First-principles data

## LuIr<sub>2</sub>(100)/Zr<sub>3</sub>GeO<sub>8</sub>(001) contact
r²SCAN+rVV10 with HSE06 band edges results
remark: this method failed a lab check: a barrier's change between two metals on one substrate
n-type SBH: 1.92 eV
p-type SBH: 3.80 eV

## tetragonal InBi in P4/nmm, +2.4% equibiaxial strain in (110), other strain components zero
PET-MAD-S 1.6 (machine-learned potential) results
remark: doubtful: it relaxed to a cell whose proportions differ from the given one's by over 8%
strain energy: 5.450 meV atom⁻¹
⟨σ<sub>∥</sub>⟩ (tension positive): 1.089 GPa

## Co3Ge in Fm-3m
r2SCAN results
shortest Co–Co bond length: 2.45 Å
nearest-neighbour Co–Ge distance: 2.45 Å

## orthorhombic Rb<sub>2</sub>AgSnBr<sub>5</sub> in Cmc2<sub>1</sub>
r²SCAN+SOC results
SOC-induced valence-band spin splitting: 28 meV
spin splitting Δ<sub>CB</sub>: 40 meV
spin-splitting strength α in the conduction band: 0.15 eV Å

## monoclinic Ni<sub>3</sub>PtO<sub>6</sub> in P2<sub>1</sub>/c
r²SCAN+U results
site-projected magnetic moment of Pt: -0.19 Bohr magnetons

## monoclinic Rb<sub>2</sub>KTl<sub>3</sub>Br<sub>6</sub> in C2/m
r²SCAN+rVV10 results
electron density-of-states effective mass: 0.46 mₑ
300 K effective density of conduction-band states N<sub>C</sub>: 7.7e+18 per cm³
gap to the next-higher conduction band: 0.47 eV
hole effective mass: 4.4 mₑ
density-of-states mass m<sub>d</sub>* for holes: 4.6 mₑ
effective valence band density of states (300 K): 2.5e+20 per cm³

## CsBeCrSe3 in Cmcm, at 300 K
r²SCAN+rVV10 results
lattice thermal conductivity: 3.3 W/mK
k<sub>L</sub> (no isotope scattering): 3.4 W/mK
κ<sub>lat</sub> (grain size 100 nm): 2.5 W/mK
thermal diffusivity of the lattice: 2.1 mm²/s
isochoric volumetric heat capacity: 1.55 MJ/(m³ K)
heat-capacity-weighted mean anharmonic linewidth relative to frequency (%): 1.4

## PdH6C4O4 in P21/m
r²SCAN+rVV10 results
volume: 11 Å³/atom
measured: volume 11.56 Å³/atom (293 K, diffraction)